DFT results

bismuth scandium oxide [#62], temperature: 300 | r²SCAN | share of the heat-carrying phonons' scattering that is by four-phonon collisions at 300 K by the Boltzmann equation in r2SCAN: 22 % | free path beyond which half of the heat is carried at 300 K by the Boltzmann equation in r2SCAN: 14.1 nm
MgMnSeTe [#25] | PET-OMat-S (machine-learned potential) (remark: not the ground state) | lowest optical phonon at the zone centre (negative if imaginary): 56.80 cm⁻¹
Al3P2Sb [#119], under biaxial strain of +0.8% in the (001) plane | PBEsol | lowest optical phonon at the zone centre (negative if imaginary): 78.68 cm⁻¹ | mean lattice thermal conductivity at 300 K: 25.14 W/(m K) | lattice thermal conductivity across the c axis at 300 K: 30.77 W/(m K) | mean lattice thermal conductivity at 300 K with a single isotope of each element: 25.45 W/(m K)
NbCoRhAl [#216] | r²SCAN | volume: 14 Å³/atom
Pd3AgZn2Te2 [#51] | r2SCAN+rVV10 | volume: 18 Å³/atom
Ca2Ge2Bi [#71], spin polarization neglected | r²SCAN | volume: 26 Å³/atom
Cs2AlAs3O12 [R-3m] | r²SCAN | energy of formation: -1.4 eV/atom
Nb2MoGe [Ama2] | r²SCAN | volume: 16 Å³/atom
Heusler TiNi2Sn, 6 GPa | LDA | volume: 13 Å³/atom; vs measured: TiNi2Sn (Fm-3m) at ambient pressure: volume = 14.11 Å³/atom (diffraction)
Ba3Fe2O6 [#139], double counting: following, kelvin: 600 | PBEsol+DMFT at 600 K, paramagnetic | paramagnet's gap by DMFT: 2.0 eV | paramagnet's largest lasting local moment along one axis by DMFT: 4.7 μB | largest instantaneous local moment along one axis by DMFT: 4.69 μB
ZrTi2Nb6 [I4/mmm] | PBE | energy of formation: 0.1 eV/atom
alpha-manganese(II) molybdate | r2SCAN+U | volume: 14 Å³/atom; vs measured: volume = 14.23 Å³/atom (diffraction)